Calculated properties

NbO₄Ti (Cmmm), (010) slab, 10.1 Å thick film
functional: PBE+U
computed electronic band gap: 0.0 eV

BC₂K₃N₂ (Cm)
functional: r2SCAN
calculated density: 1.78 g/cm3
formation energy ΔEcp relative to the most competing phases: 294 meV/atom
atomisation energy per atom: 4.44 eV/atom

CsNiGaF6 (Imma)
functional: r²SCAN+U
maximum local magnetic moment: 1.75 Bohr magnetons
spontaneous magnetization: 0.00 T
lowest energy among non-FM spin configurations, referenced to FM: -8 meV per magnetic atom

IrS₃Sc (Pnma)
functional: r²SCAN+rVV10
calculated density: 6.46 g/cm3
formation energy ΔEcp relative to the most competing phases: 134 meV/atom
atomisation energy per atom: 5.44 eV/atom

W5Ti3 (R32)
functional: PET-OMat-S (machine-learned potential)
remark: without LO-TO splitting
top zone-centre optical mode: 328 cm^-1

BrNTi (Pmmn)
functional: PBE
net magnetic moment μ: 0.0 μB per atom

As₃Hf₄Te₂ (R3m)
functional: r²SCAN+rVV10
enthalpy of formation: -1.1 eV/atom

HfFe2Ge2 (Pbcm)
functional: r2SCAN
enthalpy of formation: -0.3 eV/atom

AuCu3-type In₃Y, P = 4 GPa
functional: LDA
near-Fermi-level density of states (DOS, window half-width ≈ 0.2 eV): 0.430 states/eV per atom

Ba₃CdO₄ (Pm3̄m)
functional: r2SCAN
remark: doubtful: it includes the strain energy of another functional's geometry
E_mix (ref. CdO and BaO, both Fm3̄m): 132.9 meV/atom

RbGeBrCl2 (Pna21)
functional: r2SCAN
net magnetic moment μ: 0.0 μB per atom

elpasolite CrF₆NaRb₂
functional: r²SCAN with spin-orbit coupling in second variation
r2SCAN orbital moment on the atom with the largest magnetic moment: -0.025 Bohr magnetons

FeNaO₆Y₂ (R3̄), +1.5% strain applied along the [0001] axis
functional: mBJ
direction-averaged hole mass mh (harmonic mean): 1.219 m_e
highest spin magnetic moment among all atomic sites: 2.481 Bohr magnetons

AlLi₂Pd (F4̄3m)
functional: rev-vdW-DF2
near-Fermi-level density of states (DOS, window half-width ≈ 0.2 eV): 0.370 states/eV per atom
Fermi velocity averaged over the Fermi surface: 8.467 10⁵ m/s

IrLiLu₂ (Fm3̄m)
functional: r²SCAN, from the optical spectrum
Drude plasma frequency: 4.37 eV

F₆KRb₂Sc (R3)
functional: r2SCAN
calculated density: 3.17 g/cm3
formation energy ΔEcp relative to the most competing phases: 35 meV/atom
atomisation energy per atom: 4.68 eV/atom

ThIr2Si2 (I4/mmm)
functional: r2SCAN
V/N: 17 Å^3/atom

ordered W₀.₅Mo₀.₅S₂ (P6̄m2)
functional: PBEsol+D3(BJ)
static dielectric constant ε0: 13

sphalerite (SZn)
functional: Stillinger-Weber (force field)
longitudinal wave speed cL in a polycrystal: 5.137 km/s
transverse acoustic velocity vT in polycrystalline form: 2.309 km/s
θD^el: 286.9 K
lab value: longitudinal speed of sound = 5.4 km/s (from the elastic moduli and density), transverse speed of sound = 2.78 km/s (from the shear modulus and density), Debye temperature = 315 K (cubic, 300 K)

CHf₂N₄ (P3̄m1)
functional: r2SCAN
static dielectric constant ε0: 17

Hf₂N₂Te (Fmm2)
functional: r2SCAN
calculated density: 9.59 g/cm3
formation energy ΔEcp relative to the most competing phases: 102 meV/atom
atomisation energy per atom: 6.47 eV/atom

Ti2Ta4Ni3 (I4/mcm)
functional: r2SCAN
net magnetic moment μ: 0.0 μB per atom

w-BN (P6₃mc)
functional: PBEsol on HSE06 bands + SOC
isotropic average of the electron mobility at room temperature: 2492 cm²/(V s)
in-plane (basal) electron mobility at room temperature: 2278 cm²/(V s)
μe along c at room temperature: 2920 cm²/(V s)
directionally averaged electron mobility in the plane of the applied strain at room temperature: 2599 cm²/(V s)
μe at room temperature (⊥ strained plane): 2278 cm²/(V s)
μp at room temperature (isotropic average): 490.7 cm²/(V s)
lab value: BN (cubic, F-43m): electron mobility = 200 cm²/(V s) (300 K), hole mobility = 500 cm²/(V s) (5e+18 carriers per cm³, Hall mobility, p-type); BN (zincblende, F-43m): electron mobility = 200 cm²/(V s) (n-type, highest achieved, donor density 6e16 cm-3)

hcp Lu
functional: PBEsol
V/N: 28 Å^3/atom
lab value: volume = 29.50 Å³/atom (diffraction)

BiSe₂Tl (R3̄m)
functional: HSE06
computed Eg^dir: 0.60 eV

Ru₃TaV₄ (Im3̄m)
functional: r²SCAN+rVV10
highest ν_NQR(⁵¹V): 0.31 MHz

AlNaSiTe₄ (I222)
functional: HSE06
computed Eg^dir: 1.20 eV

CaAlSiH (P3m1)
functional: PET-MAD-S 1.6 (machine-learned potential)
enthalpy of formation: -0.5 eV/atom

H₃Ni₂Ta₂ (Cm)
functional: r2SCAN
calculated density: 12.36 g/cm3
formation energy ΔEcp relative to the most competing phases: 56 meV/atom
atomisation energy per atom: 4.77 eV/atom
total DOS at the Fermi energy: 0.39 per eV per atom

CuMo₂TcTi₄ (P4/mmm)
functional: PBE
V/N: 15 Å^3/atom

BaO₆Ra₂Te (Fm3̄m)
functional: r2SCAN
V/N: 18 Å^3/atom

Au₂Cl₄Pb (P1̄)
functional: HSE06
computed Eg^dir: 2.80 eV
calculated density: 5.70 g/cm3